Rb<sub>2</sub>Hg<sub>7</sub> (space group P-3m1) by PBEsol + SOC -> Drude plasma frequency 4.0 eV, RMS Fermi speed 0.73 ×10⁶ m/s, ω<sub>log</sub> 3.8 meV, Allen–Dynes root-mean-square phonon frequency ω<sub>2</sub> 4.9 meV, Eliashberg function moment 2∫ω α²F(ω) dω 17 meV², phonon energy ħω where cumulative λ(ω) reaches λ/2 3.7 meV
Al<sub>3</sub>NO<sub>3</sub> glass, aluminum vacancy by DFT-HSE06 (remark: this method missed its lab check in oxides; a learned potential made the glass) -> spread (1σ) across sites of the vertical defect level above E<sub>v</sub> for charge -1 to -2 0.44 eV, spread (1σ) across sites of the vertical defect level above E<sub>v</sub> for charge -2 to -1 0.30 eV, spread (1σ) across sites of the vertical defect level above E<sub>v</sub> for charge -2 to -3 0.45 eV, spread (1σ) across sites of the vertical defect level above E<sub>v</sub> for charge -3 to -2 0.28 eV
wurtzite-stannite Cu<sub>2</sub>HgGeS<sub>4</sub> (space group Pmn2<sub>1</sub>), holes by HSE06 + SOC -> Seebeck coefficient at 300 K and a carrier concentration of 1e+18 cm⁻³ 546 uV/K, Seebeck coefficient at 300 K and a carrier concentration of 1e+19 cm⁻³ 351 uV/K, Seebeck coefficient at 300 K and a carrier concentration of 1e+20 cm⁻³ 173 uV/K, Seebeck coefficient at 300 K and a carrier concentration of 1e+21 cm⁻³ 66 uV/K
scheelite LuNbO<sub>4</sub> (space group I4<sub>1</sub>/a) by DFT-r2SCAN -> orientationally averaged effective hole mass (harmonic average) 2.052 m₀
IrRu<sub>4</sub>Ag (space group P3m1), with the lattice vectors of IrCo<sub>4</sub>Ag by PBEsol+DMFT -> maximum PM-phase persistent d-shell moment 0.094 μ_B, largest equal-time local magnetic moment of any d shell 1.559 μ_B, quasi-particle mass in units of the bare band mass 1.116
CaGa4 (space group C2/m) by DFT-r2SCAN -> principal EFG component V<sub>zz</sub> at the Ca site 0.73 ×10²¹ V/m², EFG asymmetry (Ca) 0.23, magnitude of C<sub>Q</sub>(Ca) 0.720 MHz, highest NQR transition frequency for Ca 0.154 MHz
wurtzite ZnO, gallium–vacancy complex (Ga<sub>Zn</sub>–V<sub>O</sub>) by DFT-HSE06 (remark: shallow levels aren't counted) -> most positive stable charge state 3 e, lowest stable net charge 1 e
V<sub>2</sub>AlC on top of GaN(0001) by r²SCAN with HSE06 band edges (remark: this method failed its lab check) -> Schottky barrier Φ<sub>n</sub> -0.25 eV, Schottky barrier Φ<sub>p</sub> 3.41 eV
Cs<sub>2</sub>ReI<sub>6</sub> (space group Fm-3m) by DFT-HSE06 -> calculated smallest valence-to-conduction band separation at the same k-point 2.05 eV
Y5Se5S2 (space group C2/m) by r²SCAN+rVV10 -> shear modulus G 38 GPa, elastic modulus 97 GPa
Ti<sub>5</sub>Co<sub>2</sub>Pd<sub>13</sub> (space group C2/m), double counting: fixed, bands: pbesol, kelvin: 600 by PBEsol+DMFT at 600 K with a fixed double counting, paramagnetic -> band gap of the paramagnetic state from DMFT 0.0 eV, m*/m<sub>band</sub> (DMFT) 1.55, DMFT Sommerfeld coefficient C<sub>el</sub>/T per formula unit 37.4 mJ/(mol K²), largest long-lived local moment of the paramagnet along a single axis from dynamical mean-field theory 0.55 μ_B, maximum instantaneous local moment along a single axis (DMFT) 1.62 μ_B
CsNH2SO3 (space group P21/c), (100) surface, ending in H over O by DFT-r2SCAN -> surface energy γ 0.1 J m-2
KCaF<sub>3</sub> (space group Pnma), hydrogen interstitial by DD-RSH-CAM -> (−1/+1) thermodynamic transition level above the valence band edge 9.47 eV, (−1/+1) thermodynamic transition level below the conduction band edge 3.85 eV
KNpGeBr<sub>6</sub> (space group P-31c) by r²SCAN+U -> energy above the convex hull 36 meV/atom, crystallographic density D<sub>x</sub> 4.11 g/cm³
B2 ScPt by optB88-vdW -> E<sub>f</sub> -1.3 eV per atom [observed: formation enthalpy = -209.6 kJ/mol]
ZrNiSi (space group P2<sub>1</sub>/m) by DFT-HSE06 -> calculated band gap 0.0 eV
Cu<sub>24</sub>Ge<sub>7</sub>Se (space group Imm2) by DFT-r2SCAN -> shear modulus G 46 GPa, elastic modulus 124 GPa
zinc-blende InAs (space group F-43m), sulfur on the arsenic site by DFT-HSE06 (remark: further charges may be stable) -> (0/+1) thermodynamic transition level above the valence band edge 0.43 eV, (0/+1) thermodynamic transition level below the conduction band edge 0.00 eV
Fe<sub>3</sub>Ni<sub>2</sub> (space group R-3m) by DFT-r2SCAN -> real permittivity ε′ at 633 nm -6.2, imaginary permittivity ε″ at 633 nm 20
CuAlTe2 (space group I-42d) by r²SCAN0 -> calculated band gap 3.2 eV [observed: band gap = 2.06 eV]
NiMnTeO<sub>6</sub> (space group P4<sub>2</sub>nm), 300 K by r²SCAN+U -> third-order force as a percentage of the second-order force for classical thermal displacements 13, four-phonon scattering as a percentage of all scattering of heat-carrying phonons 3, coherences' conductivity κ<sub>C</sub> as a percentage of total lattice thermal conductivity 1
BaLaAuTe<sub>3</sub> (space group P2<sub>1</sub>/m) by r²SCAN+rVV10 -> energy above the convex hull 41 meV/atom, cohesive energy per atom 4.45 eV per atom, crystallographic density D<sub>x</sub> 6.75 g/cm³, ΔE<sub>f</sub> with SOC -1.476 eV per atom
Sc<sub>2</sub>InAl<sub>2</sub>N<sub>5</sub> (space group R3m) by DFT-HSE06 -> lowest optical-branch frequency at the BZ center (negative for an imaginary mode) 109.0 cm-1
HgGaSbTe (space group R3m) by HSE06+D3 -> calculated smallest valence-to-conduction band separation at the same k-point 0.43 eV, crystallographic density D<sub>x</sub> 7.12 g/cm³, formation energy ΔE<sub>cp</sub> relative to the most competing phases 20 meV/atom
Nb<sub>4</sub>Mo<sub>3</sub>Ru (space group Pmmm) by DFT-r2SCAN -> E<sub>f</sub> -0.2 eV per atom
TaNb<sub>2</sub>WC<sub>3</sub> (space group R3m) by DFT-HSE06 -> electronic DOS in a window of about ±0.4 eV centered on the Fermi energy 0.349 states/eV per atom
LaScIr<sub>2</sub>Ga<sub>2</sub> (space group P-3m1) by DFT-r2SCAN -> magnitude of C<sub>Q</sub>(Sc) 1.01 MHz, highest NQR transition frequency for Sc 0.216 MHz, principal EFG component V<sub>zz</sub> at the Ga site 12.3 ×10²¹ V/m², EFG asymmetry (Ga) 0.00, magnitude of C<sub>Q</sub>(Ga) 50.9 MHz, highest NQR transition frequency for Ga 25.4 MHz
Cu2InAlTe2Se2 (space group P1) by PET-OMAD-S (machine-learned potential) -> V/N 25 Å³/atom
Y<sub>4</sub>Ir<sub>3</sub>Ag (space group R-3m) by DFT-r2SCAN -> Y 4d PDOS at E<sub>F</sub> (states/eV/Y atom) 0.42, Ir 5d PDOS at E<sub>F</sub> (states/eV/Ir atom) 0.32, Ag 4d PDOS at E<sub>F</sub> (states/eV/Ag atom) 0.072
Ca<sub>2</sub>YMgSe<sub>4</sub> (space group P2/m) by DFT-r2SCAN -> nearest-neighbour bond length d(Mg–Se) 2.80 Å, nearest-neighbour bond length d(Y–Se) 2.87 Å, nearest-neighbour bond length d(Ca–Se) 2.90 Å
KTl<sub>2</sub>CeOF<sub>5</sub> (space group I4mm) by DFT-r2SCAN -> energy above the convex hull 116 meV/atom, cohesive energy per atom 4.46 eV per atom, crystallographic density D<sub>x</sub> 5.54 g/cm³, ΔE<sub>f</sub> with SOC -2.799 eV per atom
cubic Laves phase Au<sub>2</sub>Pb by DFT (LDA) -> calculated electronic gap between occupied and empty levels 0.000 eV